DFT results

At the r2SCAN level, NaCaNi2N2 in P42/nnm shows a volume of 14.3 Å³ per atom. According to r2SCAN, TaCuAl in I4mm has a volume of 14.6 Å³ per atom. At the r2SCAN level, Sc2Ti4Ga3N3 in C2/c shows a volume of 13.7 Å³ per atom. At the PET-OMat-S (machine-learned potential) level, V2CrCo in P4/mmm shows a volume of 12.1 Å³ per atom. At the HSE06 level, SnW2O7 in P2/c shows a volume of 13.5 Å³ per atom. According to HSE12, Al3NPAs in P3m1 (+1% biaxial strain in the (11-20) plane) has a volume of 17.6 Å³ per atom. At the r2SCAN level, CaCu2O4 in I-42d shows a volume of 12.7 Å³ per atom. According to HSE06+D3, 1T-SnSe2 (+1.5% biaxial strain in the (10-10) plane) has a volume of 27.6 Å³ per atom. Experimentally, unstrained SnSe2 (P-3m1) has a volume of 25.73 Å³/atom (diffraction). According to r2SCAN, LaPdCuP2 in I-4m2 has a volume of 17.1 Å³ per atom. At the r2SCAN level, Hf3PtN in Cmcm shows a volume of 16.5 Å³ per atom. According to r2SCAN+rVV10, ordered MoTe0.5S1.5 in P3m1 has a volume of 19.7 Å³ per atom. According to r2SCAN+rVV10, Rb3PaNp3S8 in R-3m has a volume of 30.3 Å³ per atom.